RPA+ on r2SCAN's orbitals predicts that O vacancy migration in rhombohedral TaLiO3 (q = +2) (remark: not checked against measurements) has a migration barrier for the shortest hop (2.72 Å) of 0.98 eV.
r2SCAN predicts that hexagonal Zr6BBi2 (space group P-62m, hexagonal) has a density of states at the Fermi energy of 0.32 per eV per atom.
r2SCAN gives BaPdZn2Ge (space group Imm2) (at 2 GPa) a unit-cell parameter a of 4.460 angstrom, a b of 4.585 angstrom, a unit cell dimension c of 10.15 angstrom, a theoretical density of 7.154 g cm⁻³, a mean nearest-neighbor separation of 2.697 angstrom and an average Ge-site bond length (5 nearest neighbors) of 2.564 angstrom.
r2SCAN gives the Mössbauer signal from 119Sn nuclei in triclinic MoSn2NaF8 (space group P-1, triclinic) a chemical isomer shift of tin relative to SnO2 or CaSnO3 of 3.44 mm/s, an electric quadrupole splitting at the tin nucleus of 1.72 mm/s, a V_zz at the Sn nucleus of -20.8 ×10²¹ V/m² and a Sn quadrupolar asymmetry parameter η_Q of 0.03.
r2SCAN+rVV10 gives cubic RuCs2Br6 (space group Fm-3m, cubic) a valence-band separation E_v1 − E_v2 within the VBM spin channel of 0.50 eV.
r2SCAN+rVV10 with HSE06 band edges gives Zn on the Se site (Zn_Se) in monoclinic ZnMgSe2 (space group Cm, monoclinic) (site 2a at 0.93 0 0.32) (remark: further charges may be stable) a number of unpaired electrons per defect of charge +2 of 0.00, a number of unpaired electrons per defect of charge +1 of 1, a number of unpaired electrons per defect of charge 0 of 0.00 and a number of unpaired electrons per defect of charge -1 of 1.
G0W0 and the Wannier-Mott model, for the lowest exciton, which may be dark or indirect gives monoclinic Bi4CsTe6 (space group C2/m, monoclinic) (on the r2SCAN+rVV10 structure) (remark: with the binding by the Wannier–Mott model) a calculated optical (excitonic) gap of 0.75 eV. In the lab, it shows a band gap of 0.1 eV (powder, 295 K, infrared diffuse reflectance).
r2SCAN+rVV10 predicts that triclinic Ru3(CO)6Cl6·8H2O (space group P-1, triclinic) has a formation energy of -0.96 eV atom⁻¹.
r2SCAN predicts that rhombohedral IrYF6 (space group R-3, rhombohedral) has a bulk elastic modulus of 16 GPa.
r2SCAN+U+rVV10 gives monoclinic Co12HgSi16O41Cl8 (space group Cm, monoclinic) an E_exf per unit area of 8.1 meV/Å^2.
r2SCAN predicts that orthorhombic HfAsS (space group Immm, orthorhombic) has a volume-normalized absorption cross section of a small nanosphere in water (400–700 nm) of 8.7 μm²/μm³ and a volume-normalized absorption cross section of a small nanosphere in water (700–1350 nm) of 5.8 μm²/μm³.
r2SCAN gives monoclinic TaSr2K3O6 (space group C2/m, monoclinic) a m_e* (DOS) of 0.58 m_0, a N_C (300 K) of 1.1e+19 cm^-3, an E_CB2 − E_CB1 of 1.00 eV, a hole mass of 4.8 m_0, a hole DOS mass m_dh of 16 m_0 and a hole effective density of states (Nv) at room temperature of 1.6e+21 cm^-3.
PBEsol gives Ba2HfZrO6 (space group Fm-3m) (at 20 GPa) a volume of 13.2 Å³/atom.
r2SCAN gives V2IrPd (space group P4/mmm) a bulk elastic modulus of 213 GPa.
PBEsol gives orthorhombic Hg2ZnCdSTe3 (space group Amm2, orthorhombic) (-2.4% biaxial strain in the (001) plane, other dimensions held) a lowest optical-branch frequency at the BZ center (negative for an imaginary mode) of 15.53 cm^-1.
HSE06 predicts that Rb2CuCl2F4 (space group I4/mmm) has a largest sphere-integrated Cu moment magnitude of 0.78 μ_B.
r2SCAN+rVV10 with HSE06 band edges predicts that Sr vacancy in Ra2SrSe3 (space group P-3m1) (in the growth that favours it most) has a defect formation energy at the valence band maximum (q = +2) of 1.75 eV, a defect formation energy at the valence band maximum (q = -1) of 3.40 eV and a defect formation energy at the valence band maximum (q = -2) of 4.50 eV.
HSE06 gives Ca3IrN3 (space group Cmcm) a calculated min. direct gap of 0.42 eV, a calculated SOC-corrected band gap of 0.50 eV and a calculated direct band gap with SOC of 0.57 eV.
r2SCAN gives Mn2Pu5S12 (space group C2/m) a formation energy of -1.67 eV atom⁻¹.
r2SCAN+rVV10 gives monoclinic Cu2RhSr8 (space group C2/m, monoclinic) a saturation magnetization of 0.017 T and an electron spin polarisation at ε_F of 2 %.
r2SCAN predicts that monoclinic In3Ti4Sc2C3 (space group C2/c, monoclinic) has a formation energy of -0.75 eV atom⁻¹.
HSE06, on the structure from r2SCAN, of the electrons alone, at long wavelengths gives orthorhombic Ti2GdNaO6 (space group Cmc21, orthorhombic) a n of 2.183 and a Δn of 0.096.
r2SCAN gives orthorhombic ZnAuZrHf (space group Amm2, orthorhombic) a density of states at the Fermi energy of 0.83 per eV per atom.
r2SCAN gives cubic AuNi4Dy (space group F-43m, cubic) a total magnetization excluding 4f moments of 1.37 μB per formula unit, a μ₀M (excl. 4f moments) of 0.19 T and a percentage spin polarisation at E_F without 4f moments of -70.